[Hartree-Fock] RuIn3 [P42/mnm], -1.2% (110) biaxial strain: calculated Eg = 4.12 eV
[HSEsol] GaB2NP2 [P3m1]: calculated Eg = 1.88 eV
[r²SCAN] Ba2MgIn2 [C2/m]: calculated Eg = 0.00 eV
[HISS] BaZnTiSe4 [P4/nbm], (100) surface, 12.2 Å film: calculated Eg = 2.99 eV
[r2SCAN+rVV10] beta-TeO3: calculated Eg = 2.05 eV; vs experiment: band gap 3.25 eV (VF3-type rhombohedral (phase I, beta-TeO3), powder)
[HSE06] orthorhombic PdS2: calculated Eg = 0.86 eV; vs experiment: band gap 0.7 eV
[HSE06] HfTiCu [I4mm]: calculated Eg = 0.00 eV
[r²SCAN] TiPd4Au [Cmme]: calculated Eg = 0.00 eV
[HSE06] Tl2PuBrCl4 [R-3m]: calculated Eg = 2.87 eV
[HSE06] C17H15NNiO5S [P-1]: calculated Eg = 3.45 eV
[LDA] Al3PAsSb [Cm], +6.75% shear strain between [010] and [001]: calculated Eg = 0.29 eV
[PBEsol] ZnCN2 [R-3m]: calculated Eg = 1.98 eV; vs experiment: ZnCN2 (I-42d): band gap 4.32 eV (indirect gap)
[HSE06] Sr2Au3Ge [R-3m], -0.75% (0001) biaxial strain: calculated Eg = 0.00 eV
[PBEsol] Rb2SrMgSb2 [P-4m2], in the unit cell of Rb2CaMgSb2: calculated Eg = 1.17 eV
[v2-sregTM] VMnIrRh [Pmmm], +1.5% (001) biaxial strain (remark: doubtful): calculated Eg = 0.00 eV
[r²SCAN] Mg3MnPd12 [P4/mmm]: calculated Eg = 0.00 eV
[LDA] Ag3RhCu6 [Pm]: calculated Eg = 0.00 eV
[PBEsol] Ti3Ga [I4/mmm], +1% biaxial strain in the (001) plane: calculated Eg = 0.00 eV
[r²SCAN] TlSe-type In0.5Ga0.5Te: calculated Eg = 0.06 eV
[r²SCAN] ordered YGa0.5Al0.5 [P21/m]: calculated Eg = 0.00 eV
[HSE06] Lu16Zr15PO55N [Pm]: calculated Eg = 4.93 eV
[r²SCAN] La2Ir9B6 [P6/mmm]: calculated Eg = 0.00 eV
[r²SCAN] ZrNi4Cd [F-43m]: calculated Eg = 0.00 eV
[LDA] Zr2Ti3Ge4 [P21/c], (010) surface, 3.4 Å thick: calculated Eg = 0.00 eV
[HSE06] V5Al [P4/mmm]: calculated Eg = 0.00 eV
[r²SCAN] Cd4O3S [I-42m]: calculated Eg = 0.28 eV
[rSCAN] Fe2B [I4/mcm]: calculated Eg = 0.00 eV; vs experiment: band gap 0 eV (a metal, no gap)
[r²SCAN] BaAu6Ga2Ge2 [P-1]: calculated Eg = 0.00 eV
[HSE06+D3] C2N2S3 [Pnma], pressure: 6 GPa: calculated Eg = 3.32 eV
[HSE06] PdVF6 [P-1]: calculated Eg = 3.12 eV
[HSE06] Ba7Se5S [Cmcm]: calculated Eg = 0.00 eV
[HSE06] SrOsO3 [C2/m]: calculated Eg = 2.26 eV